Task: estimate the r²SCAN result for LiLa2O2(AsO4) [P2/c].
Answer: shear modulus 41 GPa and E 108 GPa

Task: estimate the r2SCAN+rVV10 result for amorphous Hf93Ti7 oxide (remark: a learned potential made the glass).
Answer: mean Born charge of Hf 5.04 e, mean Born charge of O -2.50 e and mean Born charge of Ti 4.57 e

Task: estimate the r²SCAN result for Ba2EuReO6 [I4/m].
Answer: V_zz at the Ba nucleus -4.58 ×10²¹ V/m², EFG asymmetry parameter η at the Ba site 0.01, magnitude of e²qQ/h at the Ba site 26.2 MHz, highest ν_NQR(Ba) 13.1 MHz, V_zz at the Re nucleus -1.24 ×10²¹ V/m² and EFG asymmetry parameter η at the Re site 0.09

Q: What does r2SCAN+rVV10 give for K2MoS4 [Pnma]?
A: The shear modulus is 10.5 GPa, the E is 26.9 GPa, the Poisson's ratio (μ) is 0.28, the crystal density is 2.63 g/cm3, the inverse volume compressibility is 20.3 GPa and the Ranganathan–Ostoja-Starzewski anisotropy index is 0.46.

Q: What does r2SCAN+rVV10 give for POF [Pna21]?
A: The enthalpy of formation is -2.0 eV per atom.

Task: estimate the r2SCAN+SOC result for Rb2VCl5 [Fmm2].
Answer: m_L(V) with spins along the c direction -0.034 μ_B and vanadium orbital moment m_orb for S ∥ a -0.035 μ_B

Q: What does HSE06, of the electrons alone, at long wavelengths give for perovskite calcium titanium trioxide [Pnma]?
A: The birefringence δ is 0.008 and the n is 2.244.
As measured, it has a size of the birefringence of 0.002 (perovskite, orthorhombic, single crystal, at 589 nm) and a refractive index of 2.34 (perovskite, mean index).

Task: estimate the r²SCAN result for Nb6RuAu [Pm-3].
Answer: imaginary part of the interband dielectric function at 3 eV 19 and imaginary part of the interband dielectric function at 5 eV 11

Q: What does r²SCAN give for Rh8Ir2Pt [C2/m]?
A: The imaginary part of the interband dielectric function at 3 eV is 15 and the imaginary part of the interband dielectric function at 5 eV is 3.9.

Q: What does r²SCAN give for CaY3Co8P8 [P4/mmm]?
A: The magnetic moment is 0.0 μB/atom.

Q: What does r2SCAN+rVV10 give for C4H7NO6P2S2 [P-1]?
A: The elastic stiffness C44 is 23.9 GPa, the elastic stiffness C55 is 14.4 GPa, the elastic stiffness C66 is 11.2 GPa, the elastic stiffness C14 is 1.4 GPa, the elastic stiffness C15 is -2.3 GPa and the elastic stiffness C16 is 0.5 GPa.

Q: What does WC give for NaLi2AcP2 [P-3m1]?
A: The energy at which optical absorption first reaches 10 per micrometre is 1.436 eV, the R(589 nm) is 37.51 %, the 589 nm refractive index is 3.661, the 589 nm extinction coefficient is 1.307, the 193 nm refractive index is 1.054 and the 193 nm extinction coefficient is 2.258.

Q: What does r2SCAN+rVV10 give for the (001) face of Sr4Bi2O [I4/mmm] (terminated by Sr over Bi)?
A: The out-of-plane displacement of outer strontium atoms (positive away from the slab centre) is -0.07 Å.

Q: What does r2SCAN+rVV10 with HSE06 band edges give for the tetragonal SnO2 (110)/cubic SiC2N4 (100) heterojunction, lattice match 2?
A: The VBO (SnO2 − SiC2N4) is -1.70 eV and the CBO (SnO2 − SiC2N4) is -4.41 eV.

Q: What does r2SCAN+U shifted to the HSE06 gap give for La2ZnMnO6 [C2/m]?
A: The photon energy hν at the 1 per micron onset of direct absorption is 3.61 eV, the calculated onset energy in excess of the band gap E_g is 0.16 eV, the photon energy hν at the 10 per micron onset of direct absorption is 3.84 eV, the α at 589 nm (direct transitions only) is 0.00 per μm and the ideal PCE at 0.5 μm absorber thickness (direct transitions only) is 0.8 %.

Task: estimate the HSE06 result for cubic strontium dichloride.
Answer: bulk modulus B 36 GPa
When it is measured, the bulk modulus is 36.81 GPa (fluorite, single crystal, 298 K, adiabatic, Hill average from single-crystal elastic constants, Brillouin scattering).

Q: What does PET-OMat-S (machine-learned potential) give for YAuSi [P63/mmc]?
A: The bulk modulus B is 93 GPa.

Q: What does r2SCAN+rVV10 give for KSn(C2O4)F [P21/c]?
A: The V_zz at the F nucleus is 8.10 ×10²¹ V/m² and the EFG asymmetry parameter η at the F site is 0.32.

Task: estimate the r²SCAN result for Ni13Zn3 [Amm2].
Answer: calculated bandgap 0.0 eV

Q: What does r²SCAN give for MgHf2Cu6 [P6/mmm]?
A: The hafnium 5d occupation number per atom is 3.3, the occupied Hf 5d band centre relative to E_F is -2.41 eV, the copper 3d occupation number per atom is 9.7 and the occupied Cu 3d band centre relative to E_F is -3.23 eV.

Task: estimate the HSE06 result for MnPuCl6 [C2/m].
Answer: maximum magnitude of the atomic-sphere moment μ(Mn) 4.46 μ_B and maximum magnitude of the atomic-sphere moment μ(Pu) 3.96 μ_B

Task: estimate the r²SCAN result for the (101) face of Li2O (dilithium oxide) [Pnma] (terminated by Li2O over Li) (remark: The electron affinity lies outside the usual range, so it may be wrong).
Answer: out-of-plane displacement of outer oxygen atoms (positive away from the slab centre) 0.06 Å

Task: estimate the r²SCAN result for TiIrGe [P-6m2].
Answer: frequency of the lowest Γ-point optical mode (negative values denote imaginary frequencies) 112.3 1/cm

Task: estimate the HSE06 result for Ni3Pd [Pm-3m] (on the lattice of Ni3Fe).
Answer: magnetic moment 0.7 μB/atom
Experiment gives unstrained Ni0.75Pd0.25 (alloy, Fm-3m) a saturation moment per atom of 0.59 μB.

Task: estimate the r²SCAN result for Tb2Tl [Pmmn].
Answer: color coordinate L* 75, a* 0.00, yellowness (b*) 4 and C* 4

Task: estimate the r²SCAN result for the (001) face of LiMg6GaO8 [P4/mmm] (remark: may be polar).
Answer: E_surf 1.8 J m⁻²

Q: What does r2SCAN+rVV10 give for Cu2HfO3 [P21/c]?
A: The crystal density is 7.56 g/cm3, the signed distance to the hull of all other phases (positive above) is 85 meV atom⁻¹ and the E_coh per atom is 6.03 eV per atom.

Task: estimate the r²SCAN result for CaAu4Zn2Ga [R-3m].
Answer: plasma energy ħω_p 6.39 eV, RMS Fermi velocity 9.47 ×10⁵ m/s, product of electrical resistivity ρ and carrier mean free path λ 11.9 ×10⁻¹⁶ Ω m², smallest principal plasma frequency 5.15 eV, ω_p,max 6.93 eV and resistivity × MFP along the best axis 10.4 ×10⁻¹⁶ Ω m²

Q: What does r²SCAN give for the (010) face of Y3Pd3InAl2 [Amm2] (terminated by a half layer of YPdIn over Al)?
A: The out-of-plane displacement of outer yttrium atoms (positive away from the slab centre) is -0.18 Å, the out-of-plane displacement of outer palladium atoms (positive away from the slab centre) is -0.41 Å and the out-of-plane displacement of outer indium atoms (positive away from the slab centre) is 0.11 Å.

Task: estimate the r²SCAN result for BaSrAg [C2/m].
Answer: enthalpy of formation -0.2 eV per atom

Q: What does r²SCAN give for PbCu2(SeO3)2Br2 [Cmcm]?
A: The closest Se–O contact distance is 1.71 Å, the closest Cu–O contact distance is 1.93 Å, the closest Pb–O contact distance is 2.77 Å and the closest Pb–Br contact distance is 3.04 Å.

Task: estimate the r²SCAN result for SrCaAl2Si2N6 [P1] (remark: signs depend on the cell's orientation).
Answer: r33 Pockels coefficient -0.28 pm/V, r62 Pockels coefficient 0.26 pm/V, r12 Pockels coefficient -0.25 pm/V, r63 Pockels coefficient -0.23 pm/V, r41 Pockels coefficient -0.23 pm/V and r23 Pockels coefficient 0.20 pm/V